First-principles data

When LaSc3InN5 (lanthanum scandium indium nitride) in Imm2, No. 44 (fixed YSc3InN5 cell) is calculated with DD-r2SCANH+SOC, the calculated smallest direct gap is 1.067 eV.
We ran DD-RSH-CAM+SOC on In2Al2PSb2As in C2 (on the lattice of Ga2Al2PSb2As) and found that its calculated smallest direct gap is 1.780 eV.
We ran GW (G₀W₀@r2SCAN) on Ti2Si3C5 in P3m1 (on the lattice of W2Si3C5) and found that its calculated smallest direct gap is 0.994 eV.
We ran DFT-HSE06 on Sr2Sc2O5 in C2/m and found that its calculated smallest direct gap is 5.293 eV.
When rock-salt lead(II) selenide in Fm-3m, No. 225 (+1.5% shear, axes [110] and [001]) is calculated with M11, the calculated smallest direct gap is 4.820 eV. Experiment gives unstrained PbSe (rocksalt, Fm-3m) a smallest direct gap of 0.29 eV (300 K, direct).
When SiCl3 in R-3 is calculated with HISS, the calculated smallest direct gap is 7.190 eV.
We ran GW (G₀W₀@HSE06) on TiSiO4 (titanium orthosilicate) in I-4, No. 82 (under biaxial strain of +3% in the (001) plane, other dimensions fixed) and found that its calculated smallest direct gap is 7.572 eV.
We ran DFT-r2SCAN on MgSrNBr in R-3m, No. 166 and found that its calculated smallest direct gap is 2.598 eV.
We ran SCAN on YInS2 (yttrium indium sulfide) in R3m, No. 160 and found that its calculated smallest direct gap is 2.309 eV.
We ran DFT-HSE06 on GeSi2 in C2/m, No. 12 and found that its calculated smallest direct gap is 1.630 eV.
We ran DFT-HSE06 on LiSb3O4Cl2 in Amm2, No. 38 (+1% (100) biaxial strain) and found that its calculated smallest direct gap is 3.461 eV, its energy relative to the unstrained cell is 1.296 meV/atom and its mean in-plane stress, positive in tension is 1.219 GPa.
When the (110) surface of Pb5SSe4 in I4/m (13.6 Å film) is calculated with N12, the calculated smallest direct gap is 1.099 eV.
When MgHgGe2P4 in I-4 (+2.4% uniaxial strain along [001], other dimensions held) is calculated with WC, the calculated smallest direct gap is 0.949 eV.
We ran PBEsol+U on Cs2UO4 (cesium monouranate) in Cmmm, No. 65 (+3% strain along [100], no Poisson relaxation) and found that its calculated smallest direct gap is 3.054 eV.
We ran HSE06@PBE on Sr2BiTaO6 (strontium bismuth tantalum oxide) in C2/m, No. 12 and found that its calculated smallest direct gap is 3.677 eV.
We ran DFT-r2SCAN on SiGe5 in P-4m2 and found that its calculated smallest direct gap is 0.595 eV.
When Li6PO5Cl in F-43m, No. 216 is calculated with DFT (LDA), the calculated smallest direct gap is 5.495 eV.
When ordered In0.25Al0.75P0.5As0.5 in R3m, No. 160 (pressurized to 4 GPa) is calculated with DFT-HSE06, the calculated smallest direct gap is 2.732 eV.
When ordered W0.5Mo0.5Se2 in Cm, No. 8 (pressurized to 2 GPa) is calculated with HISS, the calculated smallest direct gap is 1.853 eV. As measured, W0.5Mo0.5Se2 (alloy, P63/mmc) at ambient pressure has a smallest direct gap of 1.56 eV (optical absorption at room temperature).
When BaWO4 in I41/amd is calculated with DFT-r2SCAN, the calculated smallest direct gap is 5.047 eV.
When InGaAl2N4 in C2/m (at 2.5 GPa) is calculated with DFT-PBEsol, the calculated smallest direct gap is 2.182 eV.
We ran DFT (LDA) on C20H19NO4 in P-1, No. 2 (-1.2% (010) biaxial strain) and found that its calculated smallest direct gap is 1.948 eV.
We ran DFT-HSE06 on Al3As2Sb in I-4m2, No. 119 (under biaxial strain of -4.5% in the (001) plane, other dimensions fixed) and found that its calculated smallest direct gap is 1.931 eV.
When N (nitrogen) in R-3c, No. 167 is calculated with RS-DDH (remark: doubtful: the pseudopotential, basis or grid may have caused an error), the calculated smallest direct gap is 13.99 eV. Experimentally, N2 (Pa-3) has an optical gap of 8.5 eV (film, 6 K, VUV absorption).